Q: What does HSE06 give for chalcopyrite lithium indium telluride in No. 122?
A: The calculated smallest direct gap is 2.28 eV, the mass per unit volume is 4.67 g/cc and the ΔE vs. competing phases is -62 meV per atom.
Measurements on it find a band gap of 1.46 eV (chalcopyrite) and a density of 4.87 g/cm³ (tetragonal).

Task: estimate the r2SCAN+U result for LiMo2O4 in P21.
Answer: calculated smallest direct gap 0.61 eV

Q: What does HSE06 give for TlAgS in No. 62?
A: The calculated smallest direct gap is 1.40 eV.

Q: What does HSE06 give for hafnium oxide in No. 137?
A: The calculated smallest direct gap is 6.43 eV.
When HfO2 (monoclinic, P21/c) is measured, the smallest direct gap is 5.61 eV (powder, 300 K, diffuse reflectance).

Task: estimate the HSE06 result for RbKAu2S6 in No. 5.
Answer: calculated smallest direct gap 2.90 eV

Task: estimate the HSE06 result for NaAuF2 in No. 166.
Answer: calculated smallest direct gap 4.47 eV, mass per unit volume 6.71 g/cc and ΔE vs. competing phases 47 meV per atom

Q: What does HSE06 give for BaPbO2 in No. 31?
A: The calculated smallest direct gap is 3.05 eV.

Task: estimate the r2SCAN+rVV10 result for TlTaO3 in Pm-3m.
Answer: calculated smallest direct gap 0.91 eV

Task: estimate the HSE06 result for Ba2H3I in No. 164.
Answer: calculated smallest direct gap 3.55 eV, mass per unit volume 4.72 g/cc and ΔE vs. competing phases -12 meV per atom

Task: estimate the HSE06 result for LiTaAs2 in No. 122.
Answer: calculated smallest direct gap 1.44 eV

Task: estimate the HSE06 result for KAl(CO3)(OH)2 in Cmcm.
Answer: calculated smallest direct gap 7.02 eV, mass per unit volume 2.45 g/cc and ΔE vs. competing phases -14 meV per atom

Task: estimate the PBE result for chalcopyrite manganese germanium diarsenide.
Answer: calculated smallest direct gap 0.75 eV

Q: What does HSE06 give for PdPtP4 in No. 14?
A: The calculated smallest direct gap is 1.39 eV and the mass per unit volume is 7.64 g/cc.

Q: What does HSE06 give for SnSeS in No. 164?
A: The calculated smallest direct gap is 1.73 eV.

Task: estimate the HSE06 result for CsLaTe2 in No. 166.
Answer: calculated smallest direct gap 2.73 eV

Q: What does HSE06 give for YThTeBr5 in No. 6?
A: The calculated smallest direct gap is 2.69 eV.

Task: estimate the HSE06 result for zirconium tetrachloride in No. 29.
Answer: calculated smallest direct gap 4.85 eV

Task: estimate the HSE06 result for Na2CuPS4 in No. 121.
Answer: calculated smallest direct gap 2.44 eV

Q: What does HSE06 give for AcMgI5 in No. 10?
A: The calculated smallest direct gap is 2.78 eV.

Q: What does r2SCAN give for silver tantalate in No. 167?
A: The calculated smallest direct gap is 2.43 eV.

Task: estimate the r2SCAN result for BaSmFe2O5 in P4/mmm (remark: 4f levels left out).
Answer: calculated smallest direct gap 0.58 eV

Q: What does HSE06 give for TlLuZr3S8 in Cm?
A: The calculated smallest direct gap is 1.99 eV.

Q: What does HSE06 give for K2Ba4AuBi3 in No. 139?
A: The calculated smallest direct gap is 1.10 eV and the mass per unit volume is 5.36 g/cc.

Task: estimate the PBE0 result for C11H9O10 in No. 147.
Answer: calculated smallest direct gap 6.01 eV and mass per unit volume 1.22 g/cc